Within r²SCAN, a random alloy of AlNb₀.₃₅Ta₀.₆₅O₄ in C2/m, #12 is found to have a volume per atom of 11.8 Å³ per atom. YC₃N₅ in P1, #1 was studied in r2SCAN+rVV10, where its volume per atom equals 14.2 Å³ per atom. zinc-blende BP in F-43m, #216 was studied in r²SCAN, where its volume per atom equals 11.7 Å³ per atom. In experiments on BP (F-43m), the volume is 11.77 Å³/atom (diffraction). Within r²SCAN, HfRhAu₂ in P4/nmm, #129 is found to have a volume per atom of 17.1 Å³ per atom. Ba₃MgZn in Cmcm, #63 was studied in r²SCAN, where its volume per atom equals 43.5 Å³ per atom. Within r²SCAN, LiBi₃S₅ in C2/m, #12 is found to have a volume per atom of 24.4 Å³ per atom. Sc₃Ni₈Ge in R3m, #160 was studied in r²SCAN, where its volume per atom equals 13.1 Å³ per atom. Within r²SCAN, Cu₂TcI₆ in P2₁/c, #14 is found to have a volume per atom of 32.1 Å³ per atom. Within r²SCAN, La₂PdInO₆ in P2₁/c, #14 is found to have a volume per atom of 13.7 Å³ per atom. Within r²SCAN, Nb₂MoGe₆ in C222, #21 is found to have a volume per atom of 15.8 Å³ per atom. Ba₂Cu₂USe₅ in C2/m, #12 was studied in r2SCAN+rVV10, where its volume per atom equals 25.8 Å³ per atom. Within AM05, MgO₂ in Pa-3, #205 is found to have a volume per atom of 9.5 Å³ per atom. Within r²SCAN, La₄ON₃ in Pm-3m, #221 is found to have a volume per atom of 18.2 Å³ per atom. RbLiCdO₂ in C2/m, #12 was studied in r²SCAN, where its volume per atom equals 15.7 Å³ per atom. Within BEEF-vdW, ordered La₃As₁.₅P₀.₅ in Cm, #8 ([100] axis strained uniaxially by +1%) is found to have a volume per atom of 33.6 Å³ per atom. Sr₂PtAl in R3m, #160 was studied in AM05, where its volume per atom equals 33.1 Å³ per atom. Cu3Sn in Pm-3m was studied in LDA, where its volume per atom equals 13.4 Å³ per atom. Experimentally, Cu3Sn (Cmcm) has a volume of 14.29 Å³/atom (293 K, diffraction). Ca3AcTi4O12 in Pm was studied in r2SCAN+U, where its volume per atom equals 11.7 Å³ per atom. Within r²SCAN, U₂Os₂Zn in Immm, #71 is found to have a volume per atom of 18.8 Å³ per atom. Within r²SCAN, BiGaSe3 in P21/m is found to have a volume per atom of 30.2 Å³ per atom. Within r²SCAN, TiFe5 in Cmmm is found to have a volume per atom of 12.2 Å³ per atom. Within PBEsol, IrNi₂Sb₆ in P-31m, #162 is found to have a volume per atom of 21.2 Å³ per atom. Within r²SCAN, ScCoAl in P-62m, #189 is found to have a volume per atom of 15.6 Å³ per atom. Within r2SCAN+U, Ce₄CIBr₄ in C2/m, #12 is found to have a volume per atom of 31.6 Å³ per atom.